Simulation summary

BiInIrO6 in P-31c, #163 was studied in r²SCAN (remark: without LO-TO splitting), where its highest Γ-point phonon frequency equals 660 cm^-1.

Within GGA-PBEsol, Mg2Zn3S4Se in I-4m2, #119 is found to have a CBM effective mass of 0.19 mₑ.

Within r2SCAN+rVV10, the PtTe/monolayer Bi2Se3 junction is found to have an unrelaxed separation energy per unit area of 0.303 J/m^2, an interlayer spacing at the contact of 3.30 Å, a WF of the contact of 4.78 eV and an E_vac(with sheet) − E_vac(without sheet) of 0.179 eV.

Within r²SCAN, Mn2Au6In in C2/m, #12 is found to have a Mn-site V_zz of -1.33 ×10²¹ V/m², a η of the EFG at Mn of 0.48, a Mn quadrupolar coupling constant C_Q (absolute value) of 10.7 MHz, a highest Mn NQR frequency of 3.07 MHz, an In-site V_zz of -4.71 ×10²¹ V/m² and a η of the EFG at In of 0.52.

The (10-11) surface of Sc8CO3N3 in R-3m (ending in O2N over 4 Sc) was studied in r²SCAN, where its E_vac − E_F equals 5.43 eV.

Within r²SCAN, Sc2Au2Sn in P4/mbm, #127 (remark: with spin-orbit coupling) is found to have a signed distance to the hull of all other phases (positive above) of 59 meV per atom.

MgPd3Au in C2/c, #15 was studied in r²SCAN, where its atomic volume equals 15.7 Å³/atom.

Within HSE, TmBi2Se4Br in P4/mmm is found to have a calculated band gap of 0.00 eV.

NaCu(SO4)F in C2/c, #15 was studied in r2SCAN+U, where its average QTAIM charge of Na equals 0.91 e, its average QTAIM charge of Cu equals 1.40 e, its average QTAIM charge of S equals 4.06 e, its average QTAIM charge of O equals -1.41 e and its average QTAIM charge of F equals -0.73 e.

Within PET-OMAD-S (machine-learned potential), defect chalcopyrite ZnGa2Te4 is found to have a bulk modulus K of 33 GPa. As measured, ZnGa2Te4 (alloy, I-42m) has a bulk modulus of 39.8 GPa (295 K, diamond-anvil X-ray diffraction to 12.1 GPa).

Within r²SCAN, K2PdSe2 in Cmc21, #36 is found to have a CBM effective mass of 0.66 mₑ.

Sc2HfZn5 in I4/mmm, #139 was studied in r²SCAN, where its Sc-site V_zz equals -0.15 ×10²¹ V/m², its η of the EFG at Sc equals 0.00, its Sc quadrupolar coupling constant C_Q (absolute value) equals 0.810 MHz, its highest Sc NQR frequency equals 0.174 MHz, its Hf-site V_zz equals -10.2 ×10²¹ V/m² and its η of the EFG at Hf equals 0.00.

Within DD-PBE0, Ba2Sb2O5 in P21/c, #14 is found to have a calculated band gap of 3.25 eV.

a VRh3/N-terminated diamond(110) Schottky junction was studied in r²SCAN, where its interface energy E_int equals 6.38 J/m^2.

YTiAu6 in P1, #1 (P1 order with 67% unlike pairs) was studied in r²SCAN, where its DOS within ~0.4 eV of E_F equals 0.494 states/eV per atom and its total-energy difference E − E(ordered Pmm2) equals 6.626 meV per atom.

Within a dielectric-dependent hybrid + spin-orbit coupling, the Ba0.5Sr0.5Ti0.5Ge0.5O3/K0.5Ag0.5TaO3 interface, (001) orientation, at the in-plane lattice constant of SrTiO3 (remark: this method failed a lab check: barrier for electrons) is found to have a CBO (K0.5Ag0.5TaO3 relative to Ba0.5Sr0.5Ti0.5Ge0.5O3) of -0.936 eV.